crystal & space group & system & functional & remark & result & experimental value \\
\hline
Al5AsSb4 & I-4 & at 1 GPa & PET-OMat-S+D3(BJ) (machine-learned potential) & - & mean atomic volume 27.3 A^3/atom & - \\
tetragonal BaRh$_{2}$In$_{2}$ & P4/nmm, #129 & - & r2SCAN & - & electron occupation of the 5p subshell per indium atom 2.0; occupied In 5p band center relative to the Fermi level -2.54 eV & - \\
rhombohedral TlNi$_{2}$S$_{3}$ & R$\bar{3}$m, #166 & - & HSE06 & - & calculated E$_{g}$ (direct) 1.35 eV; calculated SOC-corrected band gap 1.25 eV; calculated min. direct gap (incl. SOC) 1.34 eV & - \\
CuO & P42/mmc & +2.25% biaxial strain in the (110) plane & r2SCAN & - & mean atomic volume 10.8 A^3/atom & unstrained CuO (C2/c): volume = 10.11 Å³/atom (diffraction) \\
monoclinic RbCdClBr$_{2}$ & P2$_{1}$/m, #11 & +1.5% biaxial (001) strain at constant perpendicular cell length & PBEsol & without LO-TO splitting & maximum zone-center phonon frequency (no LO-TO splitting) 247 1/cm & - \\
monoclinic Y$_{2}$ZnO$_{4}$ & C2/m, #12 & - & r2SCAN & - & elastic constant C$_{11}$ 242 GPa; elastic constant C$_{12}$ 109 GPa; elastic constant C$_{13}$ 88.3 GPa; elastic constant C$_{22}$ 191 GPa; elastic constant C$_{23}$ 82.7 GPa; elastic constant C$_{33}$ 229 GPa & - \\
tetragonal ordered Zr$_{0.5}$Ti$_{1.5}$Mo & P4/mmm, #123 & - & r2SCAN & - & g(E$_{F}$) 1.55 per eV per atom & - \\
vanthoffite (Na$_{6}$Mg(SO$_{4}$)$_{4}$) & - & - & r2SCAN & - & E above hull 0.0 meV/atom; E$_{coh}$ 4.44 eV/atom; crystal density 2.73 g/cm3 & density = 2.69 g/cm³ (vanthoffite) \\
triclinic Ga$_{2}$O(PO$_{4}$) & P$\bar{1}$, #2 & - & r2SCAN & - & electron occupation of the 4s subshell per gallium atom 0.7; mean energy of the filled gallium 4s states measured from the valence band edge -5.75 eV; electron occupation of the 4p subshell per gallium atom 0.9; mean energy of the filled gallium 4p states measured from the valence band edge -4.11 eV; electron occupation of the 3p subshell per phosphorus atom 1.1; mean energy of the filled phosphorus 3p states measured from the valence band edge -6.15 eV & - \\
Ag3FeO4 & I-42m & - & r2SCAN+U & - & interband imaginary permittivity ε″ at 0.5 eV 37; interband imaginary permittivity ε″ at 0.75 eV 22; interband imaginary permittivity ε″ at 1 eV 7.3; interband imaginary permittivity ε″ at 1.25 eV 3.0; interband imaginary permittivity ε″ at 1.5 eV 1.6; interband imaginary permittivity ε″ at 2 eV 0.78 & - \\
orthorhombic Ca$_{2}$MgBi$_{2}$ & Cmc2$_{1}$, #36 & - & HSE06 with spin–orbit coupling & - & intrinsic electrical conductivity in the c direction divided by the relaxation time at 300 K 0.025 ×10¹⁸ per Ω m s; intrinsic electrical conductivity in the c direction divided by the relaxation time at 600 K 0.39 ×10¹⁸ per Ω m s; intrinsic electrical conductivity in the c direction divided by the relaxation time at 900 K 1.1 ×10¹⁸ per Ω m s & - \\
monoclinic PdAuZn$_{4}$ & C2/m, #12 & - & r2SCAN & - & interband imaginary permittivity ε″ at 0.5 eV 70; interband imaginary permittivity ε″ at 0.75 eV 43; interband imaginary permittivity ε″ at 1 eV 33; interband imaginary permittivity ε″ at 1.25 eV 26; interband imaginary permittivity ε″ at 1.5 eV 15; interband imaginary permittivity ε″ at 2 eV 11 & - \\
1T-TiS$_{2}$ & - & - & r2SCAN+rVV10 & - & average linear thermal expansion coefficient at 300 K 21.0 ppm/K; fully quasi-harmonic thermal expansion coefficient at 300 K 26.0 ppm/K; electronic thermal expansion coefficient α$_{el}$ -0.3 ppm/K; Gruneisen constant at 300 K 1.00; thermal pressure slope α$_{V}$·K$_{T}$ at 300 K 1.9 MPa/K; ΔV$_{ZP}$/V$_{static}$ 0.75 % of volume & linear thermal expansion coefficient = 9.6 10⁻⁶/K (C6 (CdI2 type), along a, 298 K, near-stoichiometric, slightly Ti-rich) \\
monoclinic ZrO2 & P21/c & - & the Bethe-Salpeter equation (on r2SCAN's bands) & - & Bethe-Salpeter binding energy E$_{b}$ of the first singlet exciton 0.562 eV; splitting between the lowest singlet and the lowest bright exciton 0.000 meV; E(first non-dark singlet) − E(S$_{1}$) 0.000 meV; total oscillator strength f$_{tot}$ of the first bright exciton 1.08 per nm³; oscillator strength of the first bright exciton along its strongest polarization direction 3.2 per nm³; singlet–triplet energy gap ΔE$_{ST}$ 44.0 meV & - \\
tetragonal Ni$_{2}$Si & P4/nmm, #129 & - & r2SCAN & - & elastic constant C$_{11}$ 246 GPa; elastic constant C$_{12}$ 191 GPa; elastic constant C$_{13}$ 146 GPa; elastic constant C$_{33}$ 384 GPa; elastic constant C$_{44}$ 47.9 GPa; elastic constant C$_{66}$ 120 GPa & - \\
orthorhombic C$_{2}$H$_{7}$N$_{4}$NaO$_{2}$ (011) surface & Pnma, #62 & top layer H, then H$_{3}$N & r2SCAN+rVV10 & - & surface energy 0.23 J m⁻² & - \\
rhombohedral FeF3 & R-3c & - & r2SCAN+U and HSE06 & - & high-frequency dielectric constant 2.59; ionic part of the relative permittivity 5.72; refractive index n 1.61; birefringence 0.021; optical reflectivity at photon energies below E$_{g}$ 0.054; electronic part of the polarisability (α$_{el}$) 4.23 Å³ per formula unit & refractive index = 1.54 (rhombohedral, single crystal, at 525 nm) \\
Fe4CoSi & - & (101) film, about 11 Å thick (on the ordered crystal's own axes), with Ni for the outermost Fe & HSE06 & doubtful & E$_{vac}$ − E$_{F}$ 4.04 eV & - \\
KEuP3O9 & P-6c2 & - & r2SCAN & - & calculated band-gap energy 0.39 eV & - \\
B2 MnNi & - & - & r2SCAN & - & crystal density 7.57 g/cm3; decomposition energy (negative if stable) -65 meV/atom; E$_{coh}$ 4.23 eV/atom; DOS at the Fermi level 0.51 per eV per atom & - \\
orthorhombic HfRuRhZn & Pmmm, #47 & - & r2SCAN & - & interband imaginary permittivity ε″ at 0.5 eV 56; interband imaginary permittivity ε″ at 0.75 eV 37; interband imaginary permittivity ε″ at 1 eV 23; interband imaginary permittivity ε″ at 1.25 eV 18; interband imaginary permittivity ε″ at 1.5 eV 14; interband imaginary permittivity ε″ at 2 eV 15 & - \\
orthorhombic HfSn$_{3}$O$_{8}$ & Immm, #71 & neutral oxygen vacancy (site 1 of 3), 24-atom cell, chemical potentials of the pure elements & PBEsol & - & formation energy 4.23 eV & - \\
orthorhombic BaSm$_{2}$NiO$_{5}$ & Immm, #71 & - & r2SCAN+U & 4f levels left out & E above hull 0.0 meV/atom; crystal density 7.40 g/cm3; non-4f contribution to the total magnetic moment 0.00 μB per formula unit & - \\
tetragonal CaMg$_{2}$NAs & P4/mmm, #123 & - & PET-OMat-S+D3(BJ) (machine-learned potential) & - & mean atomic volume 16.7 A^3/atom & - \\